Computed values

Crystal, Space group, Case, expt., Method, Volume [Å³/atom]
K2BaCrCl6, P-1, -, -, r2SCAN+rVV10, 28
CuTe2Cl, P21212, -, CuTe2Cl (P21/c): volume 27.39 Å³/atom (diffraction), r2SCAN+rVV10, 28
hcp Ru, P63/mmc, at 9 GPa, Ru (P63/mmc) at ambient pressure: volume 13.55 Å³/atom (diffraction), DFT (r2SCAN), 13
RbCr2OS2, Pmma, -, -, DFT (r2SCAN), 19
Cd2ZnSe3, I-4m2, -, -, Stillinger-Weber (force field), 26
MgMoTe2Br2, P3m1, -, -, rev-vdW-DF2, 26
Gd3CON, P3m1, -, -, DFT (r2SCAN), 16
CaPd2H, Fd-3m, -, -, DFT (r2SCAN), 16
Mn2FeF6, C2/m, -, -, r2SCAN+U, 12
Li2PdSb, P63/mmc, -, -, DFT (r2SCAN), 19
zinc blende CuCl, -, -, volume 19.90 Å³/atom (diffraction), DFT (LDA), 18
ordered HgTe0.5Se0.5, P-4m2, -, -, PBE+D3(BJ), 32
VTaSi2, P-6m2, -, -, DFT-PBE, 20
ordered Cs0.5Li0.5ReO4, P-3m1, -, -, DFT (r2SCAN), 19
InAl2P2Sb, I-4m2, -, -, RPBE, 26
monoclinic wolframite ScNbO4, -, -, -, DFT-PBEsol, 12